Computed values

Calculations on CaAuP [P63/mmc] with PET-OMAD-S (machine-learned potential) yield a minimum optical phonon frequency ω_min at the Γ point (imaginary modes negative) of 58.69 1/cm, an orientation-averaged linear thermal expansion coefficient αL(300 K) of 16.97 ×10⁻⁶ K⁻¹, a basal-plane linear expansion coefficient α⊥ at 300 K of 11.46 ×10⁻⁶ K⁻¹, a c-axis coefficient of thermal expansion (CTE) at 300 K of 27.98 ×10⁻⁶ K⁻¹, a thermodynamic Grüneisen parameter γth at 300 K of 1.770 and a Cp(300 K) of 72.24 J/(mol K). Calculations on Ni3In7 in which Ag and Al respectively replace 2 of 6 Ni and 7 of 14 In atoms with r²SCAN (remark: it fails the test of stability) yield a relative formation volume of -2.87 %, an enthalpy of formation of -0.1628 eV/atom and a decomposition energy (compound minus competing phases) of 0.1726 eV/atom. With r²SCAN, we obtain for orthorhombic Sr3Cu2O5 [Immm, #71] a constant-volume heat capacity (Cv, 50 K) of 35 J/(mol K), a constant-volume heat capacity (Cv, 100 K) of 104 J/(mol K), a constant-volume heat capacity (Cv, 200 K) of 183 J/(mol K), a constant-volume heat capacity (Cv, 298 K) of 214 J/(mol K), a constant-volume heat capacity (Cv, 600 K) of 239 J/(mol K) and a constant-volume heat capacity (Cv, 1000 K) of 246 J/(mol K). With r²SCAN, we obtain for IrCu4Zn3 [Immm] an energy above the ground-state hull of 14 meV per atom, a cohesive energy of 3.53 eV/atom, a Fermi-level density of states of 0.27 per eV per atom, an unrenormalized Sommerfeld coefficient γ0 of 5.12 mJ/(mol K²), a crystal density of 10.66 g/cm^3 and a SOC-corrected formation energy of -0.135 eV/atom. With r²SCAN+rVV10, we obtain for monoclinic Pt2SnSe6 [C2/m, #12] a constant-volume heat capacity (Cv, 50 K) of 63.9 J/(mol K), a constant-volume heat capacity (Cv, 100 K) of 145.8 J/(mol K), a constant-volume heat capacity (Cv, 200 K) of 198.9 J/(mol K), a constant-volume heat capacity (Cv, 298 K) of 212.4 J/(mol K), a constant-volume heat capacity (Cv, 600 K) of 221.4 J/(mol K) and a constant-volume heat capacity (Cv, 1000 K) of 223.2 J/(mol K). Calculations on tetragonal HfFeIr4Zn2 [P4/mmm, #123] with r²SCAN yield an energy above the ground-state hull of 22 meV per atom, a cohesive energy of 5.84 eV/atom, a Fermi-level density of states of 0.19 per eV per atom, an unrenormalized Sommerfeld coefficient γ0 of 3.52 mJ/(mol K²), a crystal density of 16.33 g/cm^3 and a SOC-corrected formation energy of -0.512 eV/atom. Calculations on LiBiS2 [R-3m] with r²SCAN, harmonic yield an ω_upper/ω_lower of the lowest phonon gap (r2SCAN, 1 if none) of 1, a r2SCAN-calculated energy of zero-point motion of 28.6 meV per atom and a vibrational contribution to the entropy at 298 K using the r²SCAN functional of 145.6 J/(mol K). Calculations on monoclinic Ag2AuZn6 [C2/c, #15] with r²SCAN yield an energy above the ground-state hull of 69 meV per atom, a cohesive energy of 2.04 eV/atom, a Fermi-level density of states of 0.25 per eV per atom, an unrenormalized Sommerfeld coefficient γ0 of 5.31 mJ/(mol K²), a crystal density of 9.74 g/cm^3 and a SOC-corrected formation energy of -0.044 eV/atom. With r²SCAN, we obtain for hexagonal ErPdSn [P-62m, #189] (remark: 4f levels left out) an energy above the ground-state hull of 0.0 meV per atom, a Fermi-level density of states of 0.33 per eV per atom, an unrenormalized Sommerfeld coefficient γ0 of 2.31 mJ/(mol K²), a crystal density of 10.25 g/cm^3 and a SOC-corrected formation energy of -0.981 eV/atom. With r²SCAN, we obtain for monoclinic Ba5Au5Zn2 [C2/m, #12] an energy above the ground-state hull of 42 meV per atom, a cohesive energy of 3.17 eV/atom, a Fermi-level density of states of 0.70 per eV per atom, an unrenormalized Sommerfeld coefficient γ0 of 19.7 mJ/(mol K²), a crystal density of 8.05 g/cm^3 and a SOC-corrected formation energy of -0.645 eV/atom. Experimentally, Ni2P (P-62m) has a volume of 11.17 Å³/atom (diffraction), a density of 7.2 g/cm³ (pycnometry) and a heat capacity of 64.81 J/(mol K) (298 K). With r²SCAN, we obtain for hexagonal Ni2P a 300 K volume of 11.07 Å³/atom, a density at 300 K of 7.42 g/cm^3, a bulk modulus without zero-point or thermal effects of 206 GPa, a bulk modulus K at T = 0 K of 201 GPa, a bulk modulus K at T = 300 K of 192 GPa and a heat capacity Cp at 300 K of 71.1 J/(mol K). Calculations on cubic Hf2MoCu [Fm-3m, #225] with r²SCAN yield a minimum optical phonon frequency ω_min at the Γ point (imaginary modes negative) of 145.6 1/cm, an orientation-averaged linear thermal expansion coefficient αL(300 K) of 7.846 ×10⁻⁶ K⁻¹, a thermodynamic Grüneisen parameter γth at 300 K of 1.580, a Cp(300 K) of 98.96 J/(mol K) and a S(298.15 K) of 150.88 J/(mol K). Calculations on monoclinic RbGaH2AsO4F3 [C2/c, #15] with r²SCAN yield a constant-volume heat capacity (Cv, 50 K) of 53 J/(mol K), a constant-volume heat capacity (Cv, 100 K) of 106 J/(mol K), a constant-volume heat capacity (Cv, 200 K) of 170 J/(mol K), a constant-volume heat capacity (Cv, 298 K) of 206 J/(mol K), a constant-volume heat capacity (Cv, 600 K) of 254 J/(mol K) and a constant-volume heat capacity (Cv, 1000 K) of 275 J/(mol K). With r²SCAN, we obtain for rhombohedral Fr2RaZn3F12 [R-3m, #166] an energy above the ground-state hull of 0.0 meV per atom, a Fermi-level density of states of 0.23 per eV per atom, an unrenormalized Sommerfeld coefficient γ0 of 9.7 mJ/(mol K²), a crystal density of 5.96 g/cm^3 and a SOC-corrected formation energy of -2.686 eV/atom. Calculations on orthorhombic Mg6Pd5Pt [Cmmm, #65] with r²SCAN yield an energy above the ground-state hull of 0.0 meV per atom, a cohesive energy of 3.79 eV/atom, a Fermi-level density of states of 0.29 per eV per atom, an unrenormalized Sommerfeld coefficient γ0 of 8.3 mJ/(mol K²), a crystal density of 7.72 g/cm^3 and a SOC-corrected formation energy of -0.744 eV/atom. With r²SCAN, we obtain for orthorhombic Tm2Cu2O5 [Pna21, #33] a 50 K vibrational entropy of 16.2 J/(mol K), a 100 K vibrational entropy of 54.9 J/(mol K), a 200 K vibrational entropy of 134.1 J/(mol K), a 298 K vibrational entropy of 200.7 J/(mol K), a 600 K vibrational entropy of 339.3 J/(mol K) and a 1000 K vibrational entropy of 450.0 J/(mol K). With r²SCAN, we obtain for orthorhombic ZnIn2O4 [Pnma, #62] a 50 K vibrational entropy of 12.6 J/(mol K), a 100 K vibrational entropy of 43.4 J/(mol K), a 200 K vibrational entropy of 104.3 J/(mol K), a 298 K vibrational entropy of 155.4 J/(mol K), a 600 K vibrational entropy of 262.5 J/(mol K) and a 1000 K vibrational entropy of 348.6 J/(mol K). Calculations on the orthorhombic V4NiGa(100) surface [Cmmm, #65] (t_film = 7.8 Å) with PBEsol+DMFT yield a Sommerfeld parameter γ of 21.558 mJ/(mol K²). With r²SCAN, we obtain for tetragonal BaPd2GeSb [P4/nmm, #129] an energy above the ground-state hull of 30 meV per atom, a cohesive energy of 4.11 eV/atom, a Fermi-level density of states of 0.53 per eV per atom, an unrenormalized Sommerfeld coefficient γ0 of 6.20 mJ/(mol K²), a crystal density of 7.93 g/cm^3 and a SOC-corrected formation energy of -0.773 eV/atom. In experiments on MnSe (cubic, Fm-3m), the standard entropy is 91 J/(mol K) (298 K). With r²SCAN, we obtain for wurtzite MnSe a 50 K vibrational entropy of 12.2 J/(mol K), a 100 K vibrational entropy of 30.0 J/(mol K), a 200 K vibrational entropy of 57.6 J/(mol K), a 298 K vibrational entropy of 76.0 J/(mol K), a 600 K vibrational entropy of 110.0 J/(mol K) and a 1000 K vibrational entropy of 135.2 J/(mol K). With PBEsol+DMFT, we obtain for tetragonal YTiO [P4/nmm, #129] (using the ScTiO cell parameters) a Sommerfeld parameter γ of 6.999 mJ/(mol K²). Calculations on orthorhombic La6IrPd5 [Immm, #71] with r²SCAN yield an energy above the ground-state hull of 73 meV per atom, a cohesive energy of 5.04 eV/atom, a Fermi-level density of states of 0.70 per eV per atom, an unrenormalized Sommerfeld coefficient γ0 of 19.7 mJ/(mol K²), a crystal density of 8.85 g/cm^3 and a SOC-corrected formation energy of -0.768 eV/atom. With r²SCAN+rVV10, we obtain for tetragonal Sr2Sc2Bi2P [I4/mmm, #139] an energy above the ground-state hull of 33 meV per atom, a cohesive energy of 4.17 eV/atom, a Fermi-level density of states of 0.70 per eV per atom, an unrenormalized Sommerfeld coefficient γ0 of 11.55 mJ/(mol K²), a crystal density of 5.67 g/cm^3 and a SOC-corrected formation energy of -1.158 eV/atom. Measurements on CuCl (F-43m) find a heat capacity of 49 J/(mol K) (298 K). With r²SCAN, we obtain for cubic CuCl [Pa-3, #205] a constant-volume heat capacity (Cv, 50 K) of 19.0 J/(mol K), a constant-volume heat capacity (Cv, 100 K) of 34.8 J/(mol K), a constant-volume heat capacity (Cv, 200 K) of 45.0 J/(mol K), a constant-volume heat capacity (Cv, 298 K) of 47.6 J/(mol K), a constant-volume heat capacity (Cv, 600 K) of 49.2 J/(mol K) and a constant-volume heat capacity (Cv, 1000 K) of 49.6 J/(mol K). With PBEsol+DMFT, we obtain for orthorhombic Rh2B [Pnnm, #58] a Sommerfeld parameter γ of 6.702 mJ/(mol K²). Calculations on Sn2WMoSe8 [P3m1] (on the lattice of Sn2WMoS8) with PBEsol+DMFT yield a Sommerfeld parameter γ of 7.10 mJ/(mol K²). Calculations on AgCdBeInTe4 [I-4] with a learned potential, harmonic, on a structure that the potential relaxed and DFT didn't yield an ω_upper/ω_lower of the lowest phonon gap (MLIP, 1 if none) of 1.09, an EZP (ML potential) of 27.5 meV per atom and a vibrational entropy at 298 K from a machine-learning potential of 330.4 J/(mol K). In experiments on TaSi2 (P6222), the Sommerfeld coefficient is 3.21 mJ/(mol K²) (low-temperature specific heat) and the plasma energy is 2.6 eV (Drude fit to optical constants). Calculations on hexagonal TaSi2 with PBEsol+SOC yield a superconducting pairing gap of 0.066 meV, a superconducting London penetration depth of 67 nm, a ξ of 980 nm, an electronic heat capacity coefficient renormalised by electron-phonon coupling of 3.5 mJ/(K² mol of formula units), a spin-summed Fermi-level DOS of 0.36 per eV per atom and a plasma frequency ωp of 3.5 eV. With PBEsol+DMFT, we obtain for monoclinic Fe3Mn2Ni [C2/m, #12] (under 9 GPa pressure) a Sommerfeld parameter γ of 24.138 mJ/(mol K²). Calculations on trigonal ordered SrCd0.5Zn0.5OS [P3m1, #156] with r²SCAN yield a 50 K vibrational entropy of 14.0 J/(mol K), a 100 K vibrational entropy of 41.6 J/(mol K), a 200 K vibrational entropy of 88.4 J/(mol K), a 298 K vibrational entropy of 122.0 J/(mol K), a 600 K vibrational entropy of 187.6 J/(mol K) and a 1000 K vibrational entropy of 237.6 J/(mol K). Calculations on La2Ir3GaGe4 [P-4m2] with r²SCAN yield an energy above the ground-state hull of 79 meV per atom, a cohesive energy of 5.52 eV/atom, a Fermi-level density of states of 0.57 per eV per atom, an unrenormalized Sommerfeld coefficient γ0 of 13.4 mJ/(mol K²), a crystal density of 10.54 g/cm^3 and a SOC-corrected formation energy of -0.747 eV/atom. With PET-OMAD-S (machine-learned potential), we obtain for rhombohedral Al2B4N5P [R3, #146] a minimum optical phonon frequency ω_min at the Γ point (imaginary modes negative) of 227.6 1/cm, an orientation-averaged linear thermal expansion coefficient αL(300 K) of 2.764 ×10⁻⁶ K⁻¹, a thermodynamic Grüneisen parameter γth at 300 K of 0.656, a Cp(300 K) of 159.8 J/(mol K) and a S(298.15 K) of 98.66 J/(mol K).